Computed values

1L GaSe in contact with Ta(100) by r2SCAN+rVV10 with HSE06 band edges (remark: the sheet didn't stay whole; this method failed a lab check: a barrier's change between two contacts, against spectra) → Schottky barrier to the conduction band 1.88 eV, Schottky barrier to the valence band 1.11 eV
tetragonal HgCdTe$_{2}$(100) [zincblende (110)] on an orthorhombic SrHfO$_{3}$(001) substrate by r2SCAN+rVV10 → work of separation 0.70 J/m2, minimum distance across the interface d$_{min}$ 2.20 Å, interface dipole barrier 0.58 eV
antimony sulfide bromide in Pnma by r2SCAN+rVV10 → Pugh's ratio B/G 1.81, v$_{l}$ 2.93 km s⁻¹, shear-wave speed c$_{s}$ 1.65 km s⁻¹, average acoustic velocity 1.84 km s⁻¹, Debye temperature 183 K, theoretical minimum κ$_{L}$ 0.39 W m⁻¹ K⁻¹
reidite (ZrSiO4) in I41/a by r2SCAN → pressure derivative of the band gap 16.3 meV/GPa, computed change in band gap per unit volumetric strain -3.95 eV, computed hydrostatic deformation potential of the lowest direct gap (dE/d ln V) -3.28 eV, incompressibility K 243 GPa [observed: ZrSiO4 (zircon, tetragonal, I41/amd): bulk modulus 227 GPa (single crystal, high-pressure single-crystal XRD)]
Hf4TiC5 in I4/m by r2SCAN → mean Bader charge on hafnium atoms 2.06 e, mean Bader charge on titanium atoms 1.80 e, mean Bader charge on carbon atoms -2.01 e
EuKS$_{4}$Si in P2$_{1}$ by r2SCAN0 → magnetic moment 0.86 Bohr magnetons per atom
SbSiTe3 in R-3, no. 148 by r2SCAN+SOC (remark: The undoped crystal's own electrons and holes change the coefficient by 10 μV/K or more up to 10¹⁸ per cm³ at 600 K and up to 10¹⁹ at 900 K, and the second set's often at heavier doping and lower temperature too. Those values hang on the gap, and on giving electrons and holes the same relaxation time. r2SCAN usually makes a gap too narrow. HSE06 gives these bands a gap of 0.66 eV) → conductivity-to-relaxation-time ratio (undoped, a direction, 300 K) 6.9e-05 ×10¹⁸ per Ω m s, conductivity-to-relaxation-time ratio (undoped, a direction, 600 K) 0.029 ×10¹⁸ per Ω m s, conductivity-to-relaxation-time ratio (undoped, a direction, 900 K) 0.29 ×10¹⁸ per Ω m s, intrinsic c-axis conductivity per unit relaxation time (σ$_{c}$/τ) at room temperature 3.2e-05 ×10¹⁸ per Ω m s, intrinsic c-axis conductivity per unit relaxation time (σ$_{c}$/τ) at T = 600 K 0.013 ×10¹⁸ per Ω m s, intrinsic c-axis conductivity per unit relaxation time (σ$_{c}$/τ) at T = 900 K 0.15 ×10¹⁸ per Ω m s
intermetallic Ca$_{2}$CoRhSn$_{4}$ in Amm2 by r2SCAN → number of 5p electrons per tin atom in filled states 3.0, Sn 5p-band center vs. E$_{F}$ (occupied states) -3.06 eV
thallium yttrium chloride TlYCl$_{6}$ in R$\bar{3}$ by r2SCAN+rVV10 → E_above_hull 44 meV per atom, energy of cohesion 3.60 eV per atom, crystal density 3.99 g/cm³, SOC-corrected formation energy -1.766 eV per atom
ScNbSi in P4/nmm, neutral Nb vacancy, 24-atom cell by r2SCAN (remark: doubtful: the average over energy may be far from the value at the Fermi level itself, and can even change the other way) → electronic density of states near the Fermi level (within about 0.4 eV) 0.725 states/eV per atom
barium platinum bismuth antimonide BaPt$_{2}$BiSb in P2$_{1}$/m by PET-OMat-S (machine-learned potential) → compression modulus 78 GPa
monolayer GaS on W(110) by r2SCAN+rVV10 with HSE06 band edges (remark: this method failed a lab check: a barrier's change between two contacts, against spectra) → Schottky barrier to the conduction band 0.727 eV, Schottky barrier to the valence band 2.547 eV